Q: What does hybrid DFT (HSE06) give for K3AgMg2Cl9 (C2/m)?
A: The max abs(m) in Ag atomic spheres is 0.43 μ_B and the max abs(m) in Cl atomic spheres is 0.13 μ_B.

Task: estimate the hybrid DFT (HSE06) result for KTl2UCl6 (C2/m).
Answer: max abs(m) in U atomic spheres 2.71 μ_B

Q: What does hybrid DFT (HSE06) give for MgV3I8 (C2/m)?
A: The max abs(m) in V atomic spheres is 2.70 μ_B.

Q: What does hybrid DFT (HSE06) give for K3Re2NCl10 (I4/mmm)?
A: The max abs(m) in Re atomic spheres is 0.84 μ_B and the max abs(m) in N atomic spheres is 0.36 μ_B.

Q: What does hybrid DFT (HSE06) give for BaRu2O8 (C2/m)?
A: The max abs(m) in Ru atomic spheres is 0.38 μ_B and the max abs(m) in O atomic spheres is 0.11 μ_B.

Task: estimate the hybrid DFT (HSE06) result for Sr3Cr2TiO9 (C2).
Answer: max abs(m) in Cr atomic spheres 1.64 μ_B

Q: What does hybrid DFT (HSE06) give for Mg2Ni2RhO6 (C2/m)?
A: The max abs(m) in Ni atomic spheres is 1.67 μ_B and the max abs(m) in Rh atomic spheres is 0.61 μ_B.

Q: What does hybrid DFT (HSE06) give for LaCoB3O7 (Cmme)?
A: The max abs(m) in Co atomic spheres is 2.58 μ_B.

Task: estimate the hybrid DFT (HSE06) result for PbMnCl6 (R-3m).
Answer: max abs(m) in Mn atomic spheres 3.16 μ_B

Task: estimate the hybrid DFT (HSE06) result for Li2CrVO4 (C2/m).
Answer: max abs(m) in Cr atomic spheres 2.44 μ_B and max abs(m) in V atomic spheres 1.51 μ_B

Task: estimate the hybrid DFT (HSE06) result for CaV2O4 (P1).
Answer: max abs(m) in V atomic spheres 1.56 μ_B
In the lab, CaV2O4 (antiferromagnetic low-temperature phase, P21/c) shows an ordered moment of 1.06 μB (for V, neutron powder diffraction).

Q: What does hybrid DFT (HSE06) give for Sr2Cu3O4I2 (I4/mmm)?
A: The max abs(m) in Cu atomic spheres is 0.73 μ_B.

Task: estimate the hybrid DFT (HSE06) result for C12H12Br4CuN2 (P-1).
Answer: max abs(m) in Cu atomic spheres 0.61 μ_B

Q: What does hybrid DFT (HSE06) give for Rb2GaTiCl6 (C2/m)?
A: The max abs(m) in Ti atomic spheres is 0.83 μ_B.

Task: estimate the hybrid DFT (HSE06) result for RbKMn2Br6 (C2/c).
Answer: max abs(m) in Mn atomic spheres 4.41 μ_B

Task: estimate the hybrid DFT (HSE06) result for Mn3GeO4 (Pmn21).
Answer: max abs(m) in Mn atomic spheres 3.88 μ_B

Task: estimate the hybrid DFT (HSE06) result for NaV2Cl6 (C2/m).
Answer: max abs(m) in V atomic spheres 2.42 μ_B

Task: estimate the hybrid DFT (HSE06) result for Pr6CoBr10 (P-1) (remark: 4f moments left out).
Answer: max abs(m) in Co atomic spheres 1.58 μ_B and max abs(m) in Pr atomic spheres 0.13 μ_B

Q: What does hybrid DFT (HSE06) give for SrAg7F12 (Cm)?
A: The max abs(m) in Ag atomic spheres is 0.58 μ_B and the max abs(m) in F atomic spheres is 0.12 μ_B.

Q: What does hybrid DFT (HSE06) give for KNa2PtO2 (Pnnm)?
A: The max abs(m) in Pt atomic spheres is 0.44 μ_B and the max abs(m) in O atomic spheres is 0.20 μ_B.

Task: estimate the hybrid DFT (HSE06) result for InV2O5 (Cmcm).
Answer: max abs(m) in V atomic spheres 1.16 μ_B

Q: What does hybrid DFT (HSE06) give for NbTe5 (Cmcm)?
A: The max abs(m) in Nb atomic spheres is 0.58 μ_B.

Q: What does hybrid DFT (HSE06) give for Sr6BiO8 (Fm-3m)?
A: The max abs(m) in O atomic spheres is 0.12 μ_B and the max abs(m) in Bi atomic spheres is 0.12 μ_B.

Task: estimate the hybrid DFT (HSE06) result for BaAg2RhCl8 (P-1).
Answer: max abs(m) in Ag atomic spheres 0.19 μ_B

Q: What does hybrid DFT (HSE06) give for PaOS (P4/nmm)?
A: The max abs(m) in Pa atomic spheres is 0.75 μ_B.

Task: estimate the hybrid DFT (HSE06) result for Na2Mn(CO3)2 (R-3).
Answer: max abs(m) in Mn atomic spheres 4.29 μ_B

Task: estimate the hybrid DFT (HSE06) result for Ta5Se8 (C2/m).
Answer: max abs(m) in Ta atomic spheres 0.60 μ_B

Task: estimate the hybrid DFT (HSE06) result for TlCoF3 (Pm-3m).
Answer: max abs(m) in Co atomic spheres 2.66 μ_B

Q: What does hybrid DFT (HSE06) give for Cs2Co(CO3)2 (C2/m)?
A: The max abs(m) in Co atomic spheres is 2.65 μ_B.

Q: What does hybrid DFT (HSE06) give for HoCu3Mn4O12 (Im-3) (remark: 4f moments left out)?
A: The max abs(m) in Mn atomic spheres is 2.90 μ_B and the max abs(m) in Cu atomic spheres is 0.72 μ_B.

Q: What does hybrid DFT (HSE06) give for Ca5P2 (C2/c)?
A: The max abs(m) in Ca atomic spheres is 0.11 μ_B.

Q: What does hybrid DFT (HSE06) give for BaLaMnSnO6 (Cm)?
A: The max abs(m) in Mn atomic spheres is 3.34 μ_B.